Simulation summary

compound, symmetry, case, experiment, functional, remark, result
rhombohedral Ni3Cr2VP6O24, "R3, rhombohedral", -, -, r²SCAN+U, -, electric field gradient Vzz at V 0.83 ×10²¹ V/m²; V quadrupolar asymmetry parameter ηQ 0.00; magnitude of e²qQ/h at the V site 1.04 MHz; highest ν_NQR(V) 0.222 MHz
Mo0.125In0.875P, "F-43m, cubic", configurationally random alloy, -, r²SCAN+rVV10, -, mean atomic volume 24.9 Å³ per atom
tetragonal Ru2Sr3Se7, "I4/mmm, tetragonal", -, -, PET-OMat-S (machine-learned potential), -, E_form -0.87 eV/atom
monoclinic NbHf2O6, "P2_1/c, monoclinic", -, -, DFT-r2SCAN, -, largest atom-resolved magnetic moment 0.34 μ_B; Js 0.00 T
rutile TaO2, P42/mnm, -, -, DFT-r2SCAN, -, incompressibility 274 GPa
chalcopyrite AlAgSe2, "I-42d, tetragonal", self-trapped hole polaron, -, DFT-r2SCAN, no self-trapped carrier was found, polaron binding energy 0.00 eV
Hg3SSe2, Cc, "(010) surface, 12.8 Å film", -, DFT-PBEsol, -, surface electron affinity (EA) 5.05 eV
Fe84B11Co5 metallic glass, -, -, -, DFT-r2SCAN, a learned potential made the glass, "cv (harmonic, 100 K) 0.237 kJ/(kg K); cv (harmonic, 150 K) 0.330 kJ/(kg K); cv (harmonic, 200 K) 0.383 kJ/(kg K); cv (harmonic, 250 K) 0.414 kJ/(kg K); cv (harmonic, 300 K) 0.434 kJ/(kg K); cv (harmonic, 400 K) 0.456 kJ/(kg K)"
CsAgCl2, P4/nmm, "(100) surface, 12.4 Å film", "bulk CsAgCl2 (Cmcm): optical gap 4.17 eV (powder, UV-vis spectrum)", DFT-HSE06, -, calculated Eg 3.69 eV
spinel CdIn2O4, Fd-3m, +2.4% biaxial strain in the (111) plane, unstrained CdIn2O4 (Fd-3m): volume 13.75 Å³/atom (diffraction), DFT-r2SCAN, -, mean atomic volume 14.3 Å³ per atom
F-43m InP(110) on F-43m AlAs(110), -, -, -, r²SCAN+rVV10 with dielectric-dependent hybrid r²SCAN band edges, this method missed its lab check, conduction-band edge of InP above that of AlAs -0.43 eV
tetragonal K2NaN3H6, "P4_2/m, tetragonal", -, -, DFT-r2SCAN, -, maximum phonon wavenumber 3456 1/cm; phonon band center 887 1/cm; Debye temperature from the mean lattice vibrational frequency 1701 K; largest phonon band gap 1779 1/cm; vibrational zero-point energy 164.9 meV atom⁻¹; specific heat capacity at constant volume cV (T = 298 K) 1.30 kJ/(kg K)
BaMg3La2, P4/mmm, -1.5% uniaxial strain along [110], -, PET-OMAD-S (machine-learned potential), -, min. optical phonon freq. at Γ (imag. as negative) 53.41 1/cm
triclinic YAsSe4, "P-1, triclinic", -, -, r²SCAN+rVV10, -, C24 -3.3 GPa; C25 0.0 GPa; C26 2.5 GPa; C34 4.3 GPa; C35 -0.4 GPa; C36 0.9 GPa
monoclinic Ir5Co3, "C2/c, monoclinic", -, -, DFT-r2SCAN, -, calculated Eg^SOC 0.00 eV
3R-ScAgO2, -, -, -, r²SCANh, -, calculated minimum direct band gap 4.01 eV; theoretical density 5.58 g/cm³; formation energy ΔEcp relative to the most competing phases -32 meV atom⁻¹
tetragonal Ir3NiHf2Si4, "P-4m2, tetragonal", -, -, DFT-r2SCAN, -, CIELAB lightness 75; CIE 1976 a* coordinate 3; CIELAB b* 3; chroma C* 4
monoclinic LiCm(CN2)2, "P2_1/m, monoclinic", -, -, DFT-r2SCAN, -, ΔE_hull 6 meV atom⁻¹; cohesive energy 5.77 eV/atom; theoretical density 5.78 g/cm³; total magnetic moment 0.00 μB per formula unit; ΔEf with SOC -0.789 eV/atom
"tetragonal InGaP2(112) [zincblende (110)] grown on tetragonal ZnGeAs2(110), coincidence cell 2", -, -, -, r²SCAN+rVV10, -, ideal work of adhesion 1.74 J/m²; d_min across the interface 2.32 Å; interfacial dipole shift -0.07 eV
tetragonal MnRb3H5, "I4/mcm, tetragonal", -, -, PBEsol+SOC, not the ground state, maximum spin magnetic moment on a single atom 4.124 μ_B; largest orbital moment magnitude on any atom 0.000 μ_B
rhombohedral Ti3V2WP6O24, "R3, rhombohedral", -, -, r²SCAN+U and HSE06, -, band center of the strongest IR absorption 942 1/cm; band strength A of the most intense IR absorption 8932 km/mol; total IR intensity 40258 km/mol; largest ωLO among the polar modes 1224 1/cm
orthorhombic Ag8CuCo, "Cmmm, orthorhombic", cell parameters taken from CoCuPt8, -, DFT-PBEsol, -, magnetic moment 0.12 μB per atom
BaMgBiF, P4/nmm, -, -, r²SCAN+rVV10 with HSE06 band edges, -, EC − EF at the n-type dopability limit -0.19 eV
trigonal Ta2Pd3S8, "P-3m1, trigonal", -, -, r²SCAN+D3(BJ), -, calculated Eg 1.18 eV
Mn4NiAl5, P4/mmm, -, -, PBEsol+DMFT, -, largest screened d-shell local moment in the paramagnetic phase 2.255 μ_B; maximum short-time (τ = 0) d-shell moment 2.755 μ_B
Li2NiZnAs2, P-4m2, -, -, r²SCAN+rVV10, -, E_form -0.44 eV/atom
Rb2KGaSb2, Ibam, -, -, r²SCAN+rVV10, -, effective electron mass in the c direction 0.43 mₑ; electron effective mass along a 0.64 mₑ; electron effective mass along b 0.89 mₑ
orthorhombic Ba3GeAs4, "Pnma, orthorhombic", -, -, r²SCAN+rVV10, -, electron effective mass along b 0.26 mₑ; effective electron mass in the c direction 3.8 mₑ; electron effective mass along a 4.2 mₑ
rhombohedral Au2W3Ta3, "R32, rhombohedral", (1+1) SL, -, DFT-PBEsol, -, calculated Eg 0.00 eV
orthorhombic Pt4Mg4La3, "Immm, orthorhombic", -, -, DFT-r2SCAN, -, C44 17.4 GPa; C55 16.8 GPa; C66 44.7 GPa
monoclinic Y6CTe3S2, "C2/m, monoclinic", -, -, DFT-r2SCAN, -, avg. Im ε_inter for λ from 800 to 2500 nm 11
tetragonal Pt4Ti3, "I4/mmm, tetragonal", uniaxial [100] strain of -0.8%, -, PET-MAD-S 1.6 (machine-learned potential), -, mean atomic volume 16.0 Å³ per atom